DFT results

- AuSeO4 [P-1]: hybrid DFT (HSE06) theoretical bandgap 1.07 eV
- BaTa4C6 [P4/mmm], uniaxial [110] strain of +1%: SG4 theoretical bandgap 0.00 eV
- La3Ni2Zn [P21/c]: DFT (r2SCAN) theoretical bandgap 0.00 eV
- TmBO3 [P-62c]: PBE0 (remark: 4f levels left out) theoretical bandgap 6.59 eV
- Ni3Mo2O8(TeO3) [C2/m]: r2SCAN+U theoretical bandgap 2.96 eV
- Ag2VO2(AsO4) [P-1]: hybrid DFT (HSE06) theoretical bandgap 2.91 eV
- InGa3P3Sb [Pm], shear strain of +6.75% between the [010] and [100] directions: PBE0 theoretical bandgap 1.11 eV
- Cs5Tc2N6 [C2/c]: r2SCAN+rVV10 theoretical bandgap 0.67 eV
- wurtzite InP: hybrid DFT (HSE06) theoretical bandgap 1.48 eV [lab value: InP (P63mc): band gap 1.42 eV (nanostructure, 300 K, photoluminescence)]
- CaZr(AsO4)2 [I-4m2]: GW (G0W0 from r2SCAN) theoretical bandgap 6.67 eV
- ReAs4 [P-1]: hybrid DFT (HSE06) theoretical bandgap 0.34 eV
- HfNF [P21/c]: G0W0 with spin-orbit coupling theoretical bandgap 4.02 eV
- Mg2VRh3 [P4/mmm]: DFT (r2SCAN) theoretical bandgap 0.00 eV
- Mg8In3 [P-1]: DFT (r2SCAN) theoretical bandgap 0.00 eV
- La3CuGeSe7 [P63], structure relaxed with r2SCAN+rVV10: HSE06 with spin-orbit coupling theoretical bandgap 2.02 eV [lab value: band gap 2.0 eV (hexagonal, approximate value)]
- Pb4H6Cl10Si4 [P-1], at p = 4.5 GPa: HSEsol theoretical bandgap 2.60 eV
- NaBa4Sb3O12 [Im-3m]: DFT (PBEsol) theoretical bandgap 1.88 eV
- LiMgZnCoMn2O8 [Cmc21]: r2SCAN+U theoretical bandgap 1.76 eV
- LaSn2S4 [Cmcm]: hybrid DFT (HSE06) theoretical bandgap 0.00 eV
- wurtzite InSb, at p = 1 GPa: DFT-LDA theoretical bandgap 0.00 eV [lab value: InSb (ZnS type, F-43m) at ambient pressure: band gap 0.17 eV (298 K)]
- C16H8Ag2F6N2O4 [C2/c]: r2SCAN+rVV10 theoretical bandgap 1.43 eV
- Pd3S4 [Fd-3m]: hybrid DFT (HSE06) theoretical bandgap 0.00 eV
- CrSn2F6 [P-1]: hybrid DFT (HSE06) theoretical bandgap 3.12 eV
- MgY4Se7 [Cm]: vdW-DF-cx theoretical bandgap 0.62 eV
- FeNiGa [P-3m1]: DFT (r2SCAN) theoretical bandgap 0.00 eV
- C14H14OSe [P-1]: hybrid DFT (HSE06) theoretical bandgap 4.37 eV
- SnS [P21/m]: hybrid DFT (HSE06) theoretical bandgap 0.77 eV [lab value: SnS (Pnma): band gap 1.06 eV (single crystal, XPS and inverse photoemission)]
- YVS4 [P-1]: hybrid DFT (HSE06) theoretical bandgap 2.22 eV
- Sr4BiSbBr2 [P21/m]: hybrid DFT (HSE06) theoretical bandgap 1.34 eV
- BaYMnO4 [Pnma]: r2SCAN+U theoretical bandgap 0.69 eV
- orthorhombic Y2W3O12 [Pbcn]: hybrid DFT (HSE06) theoretical bandgap 6.18 eV
- LaAu2Si2 [P4/nmm], constrained to the UAu2Si2 lattice: PBEsol+SOC theoretical bandgap 0.00 eV